DFT results

r2SCAN gives monoclinic BaTe₃O₇ [P2₁/c] a constant-volume heat capacity (Cv, 50 K) of 60 J/(mol K), a constant-volume heat capacity (Cv, 100 K) of 116 J/(mol K), a constant-volume heat capacity (Cv, 200 K) of 183 J/(mol K), a constant-volume heat capacity (Cv, 298 K) of 219 J/(mol K), a constant-volume heat capacity (Cv, 600 K) of 256 J/(mol K) and a constant-volume heat capacity (Cv, 1000 K) of 267 J/(mol K). r2SCAN gives Sc6Pt5In [Cmmm] a convex hull distance ΔE_hull of 40 meV per atom, a cohesive energy of 5.75 eV/atom, a total density of states (TDOS) at E_F of 0.56 per eV per atom, a bare Sommerfeld coefficient of 15.7 mJ/(mol K²), a mass density of 10.22 g cm⁻³ and a ΔH_f (incl. SOC) of -1.146 eV/atom. PBEsol+DMFT predicts that tetragonal Mn₃B₂ [P4/mbm] has an electronic heat capacity coefficient of 45.365 mJ/(mol K²). r²SCAN+rVV10 gives orthorhombic Ca₂Cu [Pnma] a convex hull distance ΔE_hull of 0.0 meV per atom, a cohesive energy of 2.92 eV/atom, a total density of states (TDOS) at E_F of 0.70 per eV per atom, a bare Sommerfeld coefficient of 4.98 mJ/(mol K²) and a mass density of 2.64 g cm⁻³. PBEsol+DMFT predicts that tetragonal Ta₅Rh [P4/mmm] has an electronic heat capacity coefficient of 11.448 mJ/(mol K²). r2SCAN predicts that hexagonal Zr₂Ge [P6̄2m] has a constant-volume heat capacity (Cv, 50 K) of 18.0 J/(mol K), a constant-volume heat capacity (Cv, 100 K) of 46.8 J/(mol K), a constant-volume heat capacity (Cv, 200 K) of 65.7 J/(mol K), a constant-volume heat capacity (Cv, 298 K) of 70.5 J/(mol K), a constant-volume heat capacity (Cv, 600 K) of 73.8 J/(mol K) and a constant-volume heat capacity (Cv, 1000 K) of 74.4 J/(mol K). r2SCAN predicts that orthorhombic Ba₂MgAu [Amm2] has a convex hull distance ΔE_hull of 68 meV per atom, a cohesive energy of 2.69 eV/atom, a total density of states (TDOS) at E_F of 0.75 per eV per atom, a bare Sommerfeld coefficient of 7.08 mJ/(mol K²), a mass density of 5.34 g cm⁻³ and a ΔH_f (incl. SOC) of -0.395 eV/atom. r²SCAN+U predicts that orthorhombic Ni₃O₄ [Cmmm] has a vibrational entropy S_vib at T = 50 K of 3.5 J/(mol K), a vibrational entropy S_vib at T = 100 K of 18.2 J/(mol K), a vibrational entropy S_vib at T = 200 K of 63.0 J/(mol K), a vibrational entropy S_vib at T = 298 K of 107.8 J/(mol K), a vibrational entropy S_vib at T = 600 K of 210.0 J/(mol K) and a vibrational entropy S_vib at T = 1000 K of 294.7 J/(mol K). r2SCAN predicts that orthorhombic ZrFeP [Pnma] has a vibrational entropy S_vib at T = 50 K of 3.6 J/(mol K), a vibrational entropy S_vib at T = 100 K of 18.9 J/(mol K), a vibrational entropy S_vib at T = 200 K of 52.2 J/(mol K), a vibrational entropy S_vib at T = 298 K of 77.7 J/(mol K), a vibrational entropy S_vib at T = 600 K of 126.9 J/(mol K) and a vibrational entropy S_vib at T = 1000 K of 164.4 J/(mol K). PBEsol+DMFT predicts that monoclinic TiPt [P2₁/m] has an electronic heat capacity coefficient of 4.684 mJ/(mol K²). PBEsol+DMFT gives tetragonal ScRuSn₅ [P4/mmm] an electronic heat capacity coefficient of 8.897 mJ/(mol K²). PBEsol+DMFT predicts that Ti8Si2C3N [Cm] has an electronic heat capacity coefficient of 18.02 mJ/(mol K²). r²SCAN+rVV10 gives hexagonal Ag₃BO₃ [P6₃/mmc] a convex hull distance ΔE_hull of 93 meV per atom, a cohesive energy of 4.43 eV/atom, a total density of states (TDOS) at E_F of 0.09 per eV per atom, a bare Sommerfeld coefficient of 1.47 mJ/(mol K²) and a mass density of 6.68 g cm⁻³. r2SCAN predicts that Ca3Ni2In2 [Pbcm] has a convex hull distance ΔE_hull of 37 meV per atom, a cohesive energy of 3.26 eV/atom, a total density of states (TDOS) at E_F of 0.58 per eV per atom, a bare Sommerfeld coefficient of 9.59 mJ/(mol K²) and a mass density of 4.70 g cm⁻³. Experimentally, unstrained PrNi5 (P6/mmm) has a Sommerfeld coefficient of 37.02 mJ/(mol K²) (calorimetry). PBEsol+DMFT gives PrNi5 [P6/mmm] (+0.8% biaxial strain in the (0001) plane) an electronic heat capacity coefficient of 36.846 mJ/(mol K²). In the lab, AlAs (F-43m) at ambient pressure shows a Grüneisen parameter of 0.66 (high-temperature value, thermal expansion) and a heat capacity of 45.8 J/(mol K) (300 K). In the lab, AlAs (cubic, F-43m) at ambient pressure shows a standard entropy of 60.2 J/(mol K) (298 K). PBEsol gives zinc-blende AlAs [F-43m] (at 4.5 GPa) a mean Gruneisen parameter ⟨γ⟩ (300 K) of 0.278, a heat capacity C_p at room temperature of 43.46 J/(mol K) and a 298.15 K entropy of 54.50 J/(mol K).